rhombohedral Ag3TeSe3Br (R3m, rhombohedral); r²SCAN+rVV10; volume 28 Å³/atom
monoclinic NiAu2 (C2/m, monoclinic); EAM (force field); volume 15 Å³/atom
cubic potassium hexaboride (Pm-3m, cubic); rev-vdW-DF2; volume 11 Å³/atom
Al5SiS4 (I4/m), at 12 GPa; DFT-LDA; volume 15 Å³/atom
rhombohedral MnCo3Sb12 (R-3, rhombohedral); r2SCAN meta-GGA; volume 24 Å³/atom
orthorhombic BiSc2O5 (Immm, orthorhombic); r²SCAN+rVV10; volume 14 Å³/atom
orthorhombic HfSn2S4 (Pnma, orthorhombic); r²SCAN+rVV10; volume 24 Å³/atom
trigonal Sn2As2Te5 (P-3m1, trigonal), (0001) plane strained biaxially by -1%; rev-vdW-DF2; volume 30 Å³/atom
LaIr2InN (Cmcm); r2SCAN meta-GGA; volume 19 Å³/atom
triclinic La4O4(SeO3)Se (P-1, triclinic); r2SCAN meta-GGA; volume 18 Å³/atom
C5H12N2O (C2/c); r²SCAN+rVV10; volume 7 Å³/atom [experimental value: volume 8.28 Å³/atom (200 K, diffraction)]
monoclinic ScAgV2O7 (C2, monoclinic), -0.8% [100] uniaxial strain; r2SCAN meta-GGA; volume 14 Å³/atom
Ge2SiS6 (Ibam); r2SCAN meta-GGA; volume 24 Å³/atom
monoclinic KPb5ScO12 (Cm, monoclinic); r²SCAN+rVV10; volume 16 Å³/atom
tetragonal Na2NiSnTe4 (I-4, tetragonal); HSE06 hybrid DFT; volume 31 Å³/atom
tetragonal SbH4Br (P4/nmm, tetragonal); vdW-DF3-opt1; volume 15 Å³/atom